First-principles data

Compound, Symmetry, System, Theory, Calculated Eg^dir [eV], measured
gallium nitride, -, +1.6% biaxial strain parallel to (11-20), HSE06@PBE, 2.887, unstrained GaN (P63mc): band gap = 3.39 eV (300 K)
zinc oxide, -, P = 2 GPa, HSE06@PBE, 2.599, ZnO (P63mc) at ambient pressure: band gap = 3.25 eV
B3N2P, No. 119, "+2% equibiaxial strain in (100), other strain components zero", optB88-vdW, 1.770, -
MgZnO2, No. 166, uniaxial strain ∥ [1-100]: -0.8%, DFT (PBEsol), 2.918, "MgZnO2 (alloy, P63mc): band gap = 4.5 eV (film)"